DFT results

Au3 Mg4 Pd2 (C2/m, monoclinic) by r2SCAN -> second-order elastic constant C44 60.4 GPa, second-order elastic constant C55 34.4 GPa, second-order elastic constant C66 62.2 GPa, second-order elastic constant C15 21.8 GPa, second-order elastic constant C25 -5.8 GPa, second-order elastic constant C35 -8.5 GPa
Bi1 In3 Mg1 (P-1, triclinic) by r2SCAN+rVV10 -> second-order elastic constant C45 1.2 GPa, second-order elastic constant C46 1.1 GPa, second-order elastic constant C56 5.3 GPa
Ag1 Cs1 F6 Pb1 (P312, trigonal) by r2SCAN shifted to the HSE06 gap -> direct absorption onset at α = 1 μm⁻¹ 3.30 eV, calculated absorption edge offset above Eg 0.20 eV, direct absorption onset at α = 10 μm⁻¹ 6.40 eV, direct-transition absorption coefficient α(589 nm) 0.00 per μm, photovoltaic efficiency limit of a 0.5 μm film from direct optical transitions 2.3 %
eta-AuSn4 (Ccce, orthorhombic) by PBEsol + SOC -> TCR at 300 K 0.34 % per K, electrical resistivity at 77 K 6.9 uOhm cm, electrical resistivity ρ at 300 K of a 8 nm wire oriented along the most favourable of the three axes 43 uOhm cm, current-weighted MFP at 300 K 5.4 nm, Drude relaxation time at 300 K 5.8 fs, κel at 300 K from the Wiedemann–Franz relation 24 W m⁻¹ K⁻¹
Ba1 In1 Pt1 Zn1 (R3m, rhombohedral), uniaxially strained by +1.5% along [0001], zero transverse strain by PBEsol -> softest optical mode frequency at q = 0 (negative if unstable) 59.28 cm-1
Ac1 F7 Rh1 (P21, monoclinic) by r2SCAN -> formation enthalpy -2.96 eV atom⁻¹
Ba6MgAg2 (Immm) by r2SCAN -> Bader partial charge averaged over Ba sites 0.78 e, Bader partial charge averaged over Mg sites -1.58 e, Bader partial charge averaged over Ag sites -1.42 e
Fe5 O24 P6 Te1 (P1, triclinic) by r2SCAN+U -> magnetization M 0.11 μB/atom
Na5 Np1 O6 (C2/m, monoclinic) by r2SCAN -> Bader partial charge averaged over Na sites 0.87 e, Bader partial charge averaged over Np sites 2.85 e, Bader partial charge averaged over O sites -1.20 e
ZrMo2/H-terminated diamond(001) metal-semiconductor junction by r2SCAN -> interface energy 2.62 J/m2
Co2 Lu1 (Fd-3m, cubic) by LDA -> shear modulus μ 72 GPa, Young's modulus E 191 GPa
Ga2 O4 Sr1 (P21/c, monoclinic), O self-interstitial (O_i) by HSE06 -> (+2/+1) thermodynamic transition level above the valence band edge 0.03 eV, (+2/+1) thermodynamic transition level below the conduction band edge 4.90 eV, (+1/0) thermodynamic transition level above the valence band edge 1.49 eV, (+1/0) thermodynamic transition level below the conduction band edge 3.44 eV, (0/-2) thermodynamic transition level above the valence band edge 3.22 eV, (0/-2) thermodynamic transition level below the conduction band edge 1.71 eV
Ca1 Ga2 Se4 (I422, tetragonal) by r2SCAN+rVV10 -> electron density-of-states effective mass 0.33 mₑ, effective density of states for electrons at T = 300 K 4.7e+18 per cm³, energy offset of the second conduction band from the first 1.81 eV, effective mass of a hole (m*h) 0.70 mₑ, m*_DOS,h 2.0 mₑ, valence band effective density of states Nv at 300 K 7e+19 per cm³
chalcopyrite MgGeAs2, neutral missing Mg atom (V_Mg), under magnesium-rich conditions by r2SCAN -> formation energy 3.47 eV
Cs2 F6 Tl1 V1 (R-3m, rhombohedral) by r2SCAN+U -> volume per atom 19.7 Å³ per atom; vs observed: Cs2 F6 Tl1 V1 (Fm-3m): volume 19.68 Å³/atom (diffraction)
Al5 P2 Sb3 (R3m, rhombohedral), (11-20) slab, 4.2 Å thick by LDA -> CBM depth below vacuum 3.86 eV